First-principles data

Compound & Space group & System & Method & Volume [Å³ per atom] & measured \\
\hline
CaMgO$_{2}$ & No. 152 & - & rigid-ion Morse (force field) & 14.2 & - \\
Ge5SSe4 & I4/m & - & PET-OMat-S (machine-learned potential) & 22.2 & - \\
Bi$_{3}$InTa$_{12}$O$_{36}$ & No. 8 & - & r2SCANh & 12.6 & - \\
triclinic KTi2H2F11 & P-1, No. 2 & - & r²SCAN & 13.7 & - \\
Co$_{3}$Ag$_{2}$Cu & No. 12 & - & PET-OMat-S (machine-learned potential) & 13.5 & - \\
tetragonal Na2ThBr4Cl2 & P4_2/mnm, No. 136 & - & r²SCAN & 32.8 & - \\
C$_{16}$H$_{13}$ClO$_{2}$S & No. 2 & - & r2SCAN+rVV10 & 9.8 & - \\
HgMo2Te4 & P-3m1 & - & r2SCAN+rVV10 & 26.7 & - \\
MnFe$_{3}$B$_{4}$ & No. 8 & - & r²SCAN & 8.2 & - \\
TbPtC2 & Amm2 & +2% uniaxial strain along [100] & GGA-PBEsol & 13.8 & - \\
scheelite-type BaWO$_{4}$ & No. 88 & - & r²SCAN & 16.8 & - \\
InAl$_{2}$NAs$_{2}$ & No. 156 & -1.5% (0001) biaxial strain & PET-OMAD-S (machine-learned potential) & 19.7 & - \\
NiIrF$_{6}$ & No. 163 & - & r²SCAN & 11.7 & - \\
Ga$_{3}$Al$_{2}$PAs$_{4}$ & No. 160 & - & PET-OMat-S+D3(BJ) (machine-learned potential) & 22.3 & - \\
GeSiC$_{2}$ & No. 187 & - & PET-OMAD-S+D3(BJ) (machine-learned potential) & 14.1 & - \\
SiC & No. 65 & under 8 GPa & rev-vdW-DF2 & 13.6 & SiC (R3m) at ambient pressure: volume 10.33 Å³/atom (diffraction) \\